We ran DFT-r2SCAN on HfMo in Imma and found that its atomic volume is 18.4 A^3/atom. We ran r2SCAN+rVV10 on rock salt TbSb (remark: metallic, and in good metals electrons carry most of the heat) and found that its Pugh's ratio B/G is 1.60, its vl is 3.95 km/s, its transverse elastic wave velocity vt is 2.31 km/s, its mean sound speed is 2.56 km/s, its characteristic Debye temperature Θ is 246 K and its minimal lattice thermal conductivity (k_min) is 0.50 W/mK. When MnBaH2Cl8 in C2/m is calculated with r2SCAN+U+rVV10, the electric field gradient (EFG) Vzz at barium nuclei is -17.3 ×10²¹ V/m², the electric field gradient asymmetry η at the barium nucleus is 0.57, the magnitude of the Ba quadrupole coupling constant is 98.5 MHz, the highest NQR transition frequency for Ba is 51.9 MHz, the electric field gradient (EFG) Vzz at manganese nuclei is -1.77 ×10²¹ V/m² and the electric field gradient asymmetry η at the manganese nucleus is 0.43. We ran DFT-r2SCAN on Ga6Pd5Y3 in Pmmn and found that its dNN(Pd–Ga) is 2.55 Å, its dNN(Y–Pd) is 2.96 Å and its dNN(Y–Ga) is 2.99 Å. We ran a Pourbaix diagram (r2SCAN, with tabulated energies of ions and oxides) on tetragonal HfSrO3 (pH: 7) and found that its thermodynamic driving force for aqueous decomposition at pH 7 and a potential of 1.23 V is 0.23 eV/atom, its mole fraction of constituent elements other than O and H leached or evolved as gas at 1.23 V, pH 7 is 50 % and its volume ratio of oxygen-containing solid products to the parent phase at pH 7 and 1.23 V is 0.5. We ran r2SCAN+rVV10 on AlCd2LiTe4 in I-4 and found that its energy above the convex hull is 2 meV atom⁻¹, its cohesive energy is 2.92 eV/atom, its crystallographic density Dx is 5.02 g/cc and its formation energy with SOC is -0.661 eV/atom. We ran DFT-r2SCAN on BaCl2O8 in Fddd and found that its shear modulus is 15.6 GPa, its Young's modulus of elasticity is 41.5 GPa, its lateral contraction ratio ν is 0.33, its crystallographic density Dx is 3.64 g/cc, its bulk modulus is 40.1 GPa and its universal elastic anisotropy (AU) is 0.58. Experiment gives BaCl2O8 (hexagonal) a density of 3.681 g/cm³ (298 K). We ran SOGGA on Y4PAsBiSb in P2/m and found that its atomic volume is 25.7 A^3/atom. We ran r2SCAN+rVV10 and r2SCAN on ordered W0.5Mo0.5Te2 in Cmm2 and found that its dimensionless Fröhlich coupling strength for electrons is 0.070, its stabilisation energy of the electron polaron is 2.0 meV, its polaron effective mass m*p (electron) is 0.67 m_0 and its average LO phonon energy is 29 meV. When PtScSi in P-62m is calculated with DFT-r2SCAN, the volume-normalised absorption cross-section of a small spherical particle in water over 400–700 nm is 15 μm²/μm³ and the volume-normalised absorption cross-section of a small spherical particle in water over 700–1350 nm is 6.2 μm²/μm³. When AuSrAs in P-6m2 (at a pressure of 1.5 GPa) is calculated with DFT-r2SCAN, the near-Fermi-level density of states (DOS, window half-width ≈ 0.2 eV) is 0.053 states/eV per atom. We ran DFT-r2SCAN on ScZr3C2 in P-3m1 and found that its ρλ figure of merit along the worst transport axis is 27.2 ×10⁻¹⁶ Ω m². When Mn2CoIrPt4 in P4/mmm (1 + 1 superlattice) is calculated with DFT-PBEsol, the near-Fermi-level density of states (DOS, window half-width ≈ 0.4 eV) is 1.072 states/eV per atom, the spin polarization near EF is 25.03 %, the largest on-site spin moment is 3.352 μ_B, the orbital moment of the most magnetic element is 0.080 μ_B, the G_VRH is 122.6 GPa and the Young's modulus E in the Hill approximation is 314.7 GPa. We ran r2SCAN+rVV10 on ordered Sn0.75Ge0.25Se in Pm and found that its lowest zone-centre optic mode frequency (negative when imaginary) is 34.23 cm⁻¹. When ZnPa2Si3 in P-6m2 is calculated with DFT-r2SCAN, the reflectance at a wavelength of 450 nm is 50 %, the reflectance at a wavelength of 550 nm is 47 %, the reflectance at a wavelength of 633 nm is 47 % and the reflectance at a wavelength of 650 nm is 47 %. We ran DFT-r2SCAN on CrMn2Ru3 in C2/c and found that its Bader partial charge averaged over Cr sites is 0.70 e, its Bader partial charge averaged over Mn sites is 0.54 e and its Bader partial charge averaged over Ru sites is -0.59 e.